Compound; Space group; Case; Functional; Remark; Result; experimental value
Li2VO2(PO4); Pna21; -; r2SCAN+U; -; "volumetric mass density 3.14 g cm⁻³; energy relative to competing phases 5 meV atom⁻¹"; -
tetragonal potassium azide; -; -; r2SCAN; -; mean atomic volume 16.3 A^3/atom; volume 16.62 Å³/atom (diffraction)
rhombohedral germanium(II) telluride; -; +1.6% (0001) biaxial strain, out-of-plane dimension fixed; MACE-MPA-0 (machine-learned potential); -; "total energy per atom referenced to zero strain 4.187 meV atom⁻¹; avg. in-plane stress (+ = tension) 1.429 GPa"; -
trigonal CsCu3S2; P-3m1, no. 164; -; r2SCAN; -; "volumetric mass density 3.93 g cm⁻³; energy relative to competing phases -36 meV atom⁻¹; atomisation energy per atom 3.67 eV atom⁻¹"; -
hexagonal Na2Ni3As3; P-6m2, no. 187; -; r2SCAN+rVV10; -; net magnetization 0.00 μ_B/atom; -
Ba2CrRuO6; R-3m; -; r2SCAN; -; mean atomic volume 13.2 A^3/atom; -
baddeleyite-type hafnium dioxide(010) slab; -; 7.8 Å slab; PBE0@PBE; -; CBM depth below vacuum 1.26 eV; HfO2 (phase not stated): surface electron affinity 2.5 eV
rhombohedral Co2Rh4ZnGa; R-3m, no. 166; -; r2SCAN; -; net magnetization 0.86 μ_B/atom; -
LiTlCdO3; Imm2; -; r2SCAN; -; "volumetric mass density 8.32 g cm⁻³; atomisation energy per atom 3.45 eV atom⁻¹"; -
hexagonal TiMoN2; P63/mmc, no. 194; -3% (0001) biaxial strain; PET-OMat-S (machine-learned potential); -; "total energy per atom referenced to zero strain 37.29 meV atom⁻¹; avg. in-plane stress (+ = tension) -21.89 GPa"; -
cubic Na3Li5O4; P-43m, no. 215; -; PET-OMAD-S (machine-learned potential); doubtful: the cell and its end members may not have kept one structure; ΔE_mix vs. Fm-3m Li2O and Fm-3m Na2O 134.6 meV atom⁻¹; -
tetragonal TaHgPbSb; P4/nmm, no. 129; -; r2SCAN; -; "volumetric mass density 10.75 g cm⁻³; energy relative to competing phases 84 meV atom⁻¹; atomisation energy per atom 3.46 eV atom⁻¹; total density of states (TDOS) at E_F 0.57 per eV per atom"; -
tetragonal ThNiC; P42/mmc, no. 131; -; r2SCAN; -; mean atomic volume 16.7 A^3/atom; -
trigonal Mg2MnPCl3; P3m1, no. 156; -; r2SCAN; -; "volumetric mass density 2.63 g cm⁻³; energy relative to competing phases 36 meV atom⁻¹; atomisation energy per atom 3.58 eV atom⁻¹"; -
rock salt titanium(IV) carbide; -; at 12 GPa; PBEsol; -; mean atomic volume 9.5 A^3/atom; TiC (Fm-3m) at ambient pressure: volume 10.13 Å³/atom (diffraction)
In2TeSe; P-6m2; -; r2SCAN+rVV10; -; enthalpy of formation -0.53 eV atom⁻¹; -